Sr3Y3ScSe8 [R-3m] | r2SCAN+rVV10 | formation energy from the elements: -2.2 eV per atom
LaTe [P6_3/mmc, no. 194] | r2SCAN+rVV10 | bulk resistivity times mean free path along the axis where the product is largest: 104 ×10⁻¹⁶ Ω m²
Ca6Mg5Al [C2/m, no. 12], Zn at the Mg position (site 1 of 3), substitution level 1/10 | HSE06 (remark: doubtful: it includes the strain energy of another functional's geometry) | energy of substitution: -0.1 eV
Ga3AlN4 [Amm2, no. 38], +1.5% [001] uniaxial strain | r2SCAN | strain-induced change in total energy: 1.337 meV atom⁻¹ | σ_uniaxial (tensile > 0): 2.741 GPa
Sc3CoRuGa4 [P-6, no. 174] | r2SCAN | logarithmic volume derivative of the magnetic moment: 2.72 | bulk modulus: 112 GPa
hexagonal Laves phase LuOs2 | r2SCAN | reflectance at 450 nm: 56 % | reflectance at 550 nm: 61 % | reflectance at 633 nm: 63 % | reflectance at 650 nm: 63 %
MnSb2 [Pa-3, no. 205] | PBEsol | formation energy from the elements: 0.1 eV per atom
α-Al2O3, pair made of Cl at the O position and Y at the Al position | HSE06 (remark: the host may rearrange around Cl_O–Y_Al(-1); the host may rearrange around Cl_O(-1)) | binding energy (energy cost of separating the pair) for Fermi energy at the conduction band edge: 0.23 eV
Cu2Al2Te3S [C2] | r2SCAN+rVV10 | shortest Cu–S bond length: 2.29 angstrom | shortest Al–S bond length: 2.30 angstrom | shortest Cu–Te bond length: 2.56 angstrom
JDF-L1 (Na2TiSi4O11·2H2O) | r2SCAN | volume per atom: 12 Å³ per atom; vs experiment: volume 12.13 Å³/atom (293 K, diffraction)
TiPd3Al [Cmcm, no. 63], (110) surface plane, terminated by Pd over Al | r2SCAN | E_vac − EF: 4.5 eV
Sr2CaCu3O6 [P4/mmm, no. 123] | r2SCAN+U | formation energy from the elements: -1.9 eV per atom
CuAu-type CuInTe2, free holes | r2SCAN+SOC (remark: The undoped crystal's own electrons and holes change the coefficient by 10 μV/K or more up to 10¹⁸ per cm³ at 300 K, up to 10¹⁹ at 600 K and up to 10²⁰ at 900 K, and the second set's often at heavier doping and lower temperature too. Those values, of which some even have their sign reversed, hang on the gap, and on giving electrons and holes the same relaxation time. r2SCAN usually makes a gap too narrow. HSE06 gives these bands a gap of 0.63 eV) | peak relaxation-time-normalized power factor at 600 K with S at least 100 μV K⁻¹ in absolute value: 16 ×10¹⁰ W/(m K² s)
RbReO4 [I4_1/a, no. 88], (101) surface plane, terminated by Rb over O | r2SCAN | E_surf: 0.2 J/m2
LaY2Ag6 [P6/mmm, no. 191] | r2SCAN | unscreened plasma energy of the conduction electrons: 4.53 eV | lowest of the three principal unscreened plasma energies: 3.83 eV | energy of the lowest-lying plasmon: 10.17 eV | negative of the ratio of the real to the imaginary part of the permittivity at 633 nm: 1.2 | solar absorptance αs (opaque): 31 % | visible light transmission (VLT) through a 10 nm film: 42 %
Na2NpS3 [C2/m, no. 12] | r2SCAN | energy above hull (E_hull): 0.0 meV atom⁻¹ | cohesive energy Ec: 4.31 eV per atom | mass density: 4.54 g/cm³ | E_form (SOC): -1.742 eV per atom